* KLiGa2S4 (space group I-4): rev-vdW-DF2 calculated minimum direct energy gap 2.492 eV
* MgSn2O3 (space group C2/m), ε_biax = -3% in the (001) plane, all other strains zero: r2SCAN+D3(BJ) calculated minimum direct energy gap 2.036 eV
* CdZn2Te3 (space group Cc), under biaxial strain of +1.5% in the (001) plane: DD-RSH-CAM calculated minimum direct energy gap 2.071 eV
* LaSF (space group P4/nmm), -0.5% biaxial strain in the (001) plane: DFT-PBEsol calculated minimum direct energy gap 1.262 eV [experimental value: unstrained LaSF (P4/nmm): optical gap 2.8 eV (at an unstated temperature)]
* WSeTe (space group Pmmn), nanosheet, 2-layer slab: optB86b-vdW calculated minimum direct energy gap 1.089 eV
* CsAlSe2 (space group C2/c), (001)-oriented surface, thickness t = 22.2 Å: HSEsol calculated minimum direct energy gap 3.454 eV
* 3R-molybdenum(IV) selenide, -2% uniaxial strain parallel to [11-20]: M11 calculated minimum direct energy gap 6.164 eV [experimental value: unstrained MoSe2 (P63/mmc): smallest direct gap 1.55 eV (single crystal, 300 K, A exciton transition energy, exciton binding not added, piezoreflectance)]
* KNaAg2C4N4 (space group P2/m), at 8 GPa: hybrid DFT (HSE06) calculated minimum direct energy gap 3.645 eV
* LaLuCu2O2Se2 (space group P4mm), ε_biax = +2% in the (100) plane, all other strains zero: r2SCANh calculated minimum direct energy gap 1.933 eV
* Al3B2P5 (space group Imm2): DFT (LDA) calculated minimum direct energy gap 0.494 eV
* Sc2InAl3N6 (space group P-3m1): hybrid DFT (HSE06) calculated minimum direct energy gap 3.212 eV
* Al3NPAs (space group Imm2), at 10 GPa: hybrid DFT (HSE06) calculated minimum direct energy gap 1.429 eV